Simulation summary

Calculations on UZn2Ge2 [I4/mmm, tetragonal] with r2SCAN+SOC yield a computed E$_{gap}$ of 0.00 eV.
With r2SCAN meta-GGA, we obtain for La$_{2}$Fe$_{3}$Co [R$\bar{3}$m, #166] a computed E$_{gap}$ of 0.00 eV.
Calculations on GeSiSe$_{4}$ [I$\bar{4}$, #82] with HSE06 hybrid DFT yield a computed E$_{gap}$ of 2.55 eV.
Calculations on SrAu$_{2}$Te$_{2}$ [P$\bar{3}$m1, #164] with HSE06 hybrid DFT yield a computed E$_{gap}$ of 0.00 eV.
Calculations on Fe$_{9}$CoPt$_{2}$ [C2/m, #12] (biaxially strained by +4.5% in the (001) plane) with WC yield a computed E$_{gap}$ of 0.00 eV.
Calculations on Mn$_{5}$(AsO$_{4}$)$_{3}$Cl [P6$_{3}$/m, #176] with r2SCAN+U yield a computed E$_{gap}$ of 2.54 eV.
With r2SCAN meta-GGA, we obtain for Na$_{4}$AgCl$_{5}$ [Immm, #71] a computed E$_{gap}$ of 3.33 eV.
Calculations on Zr2TiPt9 [P4/mmm] with r2SCAN meta-GGA yield a computed E$_{gap}$ of 0.00 eV.
With HSE06 hybrid DFT, we obtain for MnGa$_{4}$ [Im$\bar{3}$m, #229] (biaxially strained by -1% in the (111) plane) a computed E$_{gap}$ of 0.00 eV. Experimentally, unstrained MnGa4 (Im-3m) has a band gap of 0 eV (a metal, no gap).
With r2SCAN meta-GGA, we obtain for ZnInHfN$_{3}$ [Pca2$_{1}$, #29] a computed E$_{gap}$ of 0.83 eV.
With HSE06 hybrid DFT, we obtain for Y$_{2}$Ga$_{4}$ScAlN$_{8}$ [Amm2, #38] a computed E$_{gap}$ of 2.73 eV.
Calculations on Al$_{2}$(SeO$_{3}$)$_{3}$ [P6$_{3}$/m, #176] with HSE06 hybrid DFT yield a computed E$_{gap}$ of 6.37 eV.
Calculations on RbRhIO$_{6}$ [P312, #149] with HSE06 hybrid DFT yield a computed E$_{gap}$ of 1.84 eV.
Calculations on KVP2S7 [C2] with HSE06 hybrid DFT yield a computed E$_{gap}$ of 2.44 eV.
Calculations on LiCa$_{3}$Mg$_{5}$P$_{5}$S [P3m1, #156] with HSEsol yield a computed E$_{gap}$ of 0.93 eV.
With r2SCAN meta-GGA, we obtain for AcAgPb [P63mc] a computed E$_{gap}$ of 0.00 eV.